DFT results

We ran SCAN+rVV10 on ZrNbC [P-3m1] (4 + 4 superlattice) and found that its V/N is 15.5 Å^3/atom.
We ran GGA-PBEsol on ordered Sc0.75In0.25N [Cmmm, orthorhombic] and found that its V/N is 11.5 Å^3/atom.
We ran r²SCAN on TaAsTe [Immm, orthorhombic] and found that its V/N is 21.2 Å^3/atom.
When Na3Ni3AsO8 [P-1] is calculated with r2SCAN+U, the V/N is 10.7 Å^3/atom.
When GaI [I4/mmm, tetragonal] is calculated with r2SCAN+rVV10, the V/N is 34.4 Å^3/atom.
When PbCdSn2Se4 [Imma] is calculated with r²SCAN, the V/N is 26.8 Å^3/atom.
When CaHfO3 [P4/mbm] is calculated with r²SCAN, the V/N is 13.0 Å^3/atom.
We ran r²SCAN on Sn2Pd3As [Cmc21, orthorhombic] and found that its V/N is 18.9 Å^3/atom.
We ran GGA-PBEsol on Zn4AuAgRh6 [I4/mmm, tetragonal] and found that its V/N is 13.9 Å^3/atom.
When MoTa2O8 [Cmm2, orthorhombic] is calculated with r²SCAN, the V/N is 13.8 Å^3/atom.
When Sn4Y3Ca2 [P21/c, monoclinic] is calculated with r²SCAN, the V/N is 29.5 Å^3/atom.
We ran HISS on Sn4In2Pd3Ni3 [Imm2, orthorhombic] and found that its V/N is 18.5 Å^3/atom.
When ordered Mg0.5Cd0.5O [R3m, rhombohedral] (+3.6% biaxial strain parallel to (0001)) is calculated with rVV10, the V/N is 15.2 Å^3/atom.
When CaC2O4 [Pmna, orthorhombic] is calculated with r²SCAN, the V/N is 15.6 Å^3/atom.
We ran DFT-LDA on Al5In2Sb4As3 [R3m, rhombohedral] and found that its V/N is 27.2 Å^3/atom.
When Sn5PbSe6 [C2/m, monoclinic] is calculated with GGA-PBEsol, the V/N is 26.6 Å^3/atom.
When spinel ZnGa2O4 [Fd-3m] is calculated with r2SCAN+rVV10, the V/N is 10.2 Å^3/atom.
When ZrSrSe3 [Pnma, orthorhombic] ([001] axis strained uniaxially by -1%) is calculated with GGA-PBEsol, the V/N is 24.8 Å^3/atom.
We ran PET-OMat-S (machine-learned potential) on Ga2MoSbO8 [Cmmm, orthorhombic] (remark: not the ground state) and found that its V/N is 11.1 Å^3/atom.
Experimentally, NaZnPO4 (P21/c) has a volume of 12.75 Å³/atom (diffraction). When NaZnPO4 [P21/c] is calculated with r²SCAN, the V/N is 13.6 Å^3/atom.
When Nb3YS6 [P6322, hexagonal] is calculated with r2SCAN+rVV10, the V/N is 20.0 Å^3/atom.
Experiment gives In2O3 (R-3c) a volume of 12.61 Å³/atom (diffraction). When corundum-type In2O3 [R-3c, rhombohedral] is calculated with r2SCAN+U, the V/N is 12.8 Å^3/atom.
We ran r²SCAN on GaAuSr [Pnma, orthorhombic] and found that its V/N is 23.6 Å^3/atom.
When GaTlSSe [P63mc, hexagonal] (+3.6% biaxial strain parallel to (0001)) is calculated with SCAN+rVV10, the V/N is 26.8 Å^3/atom.
In the lab, unstrained CrCuO2 (P63/mmc) shows a volume of 10.92 Å³/atom (diffraction). When 2H delafossite CrCuO2 (-1.5% biaxial strain parallel to (0001)) is calculated with rigid-ion Morse (force field), the V/N is 10.9 Å^3/atom.
We ran r²SCAN on In3AgCu2Mg3 [P-62m, hexagonal] and found that its V/N is 18.8 Å^3/atom.
We ran PET-OMat-S+D3(BJ) (machine-learned potential) on ordered In0.875Ga0.125Sb0.625As0.375 [P3m1, trigonal] and found that its V/N is 31.9 Å^3/atom.
When Sr7H12At2 [P-6, hexagonal] is calculated with r²SCAN, the V/N is 18.1 Å^3/atom.
Experimentally, CdSe (P63mc) has a volume of 28.05 Å³/atom (diffraction). When wurtzite CdSe [P63mc, hexagonal] is calculated with CHGNet 0.3.0 (machine-learned potential), the V/N is 30.0 Å^3/atom.
We ran GGA-PBEsol on Ba3STe2 [P-3m1] and found that its V/N is 38.4 Å^3/atom.
When ordered LaSn0.25Ge0.75 [Cm, monoclinic] (-1% biaxial strain parallel to (010)) is calculated with GGA-PBEsol, the V/N is 26.9 Å^3/atom.
We ran rev-vdW-DF2 on TiSn3S8 [P3m1] (+1% uniaxial strain along [1-100]) and found that its V/N is 22.4 Å^3/atom.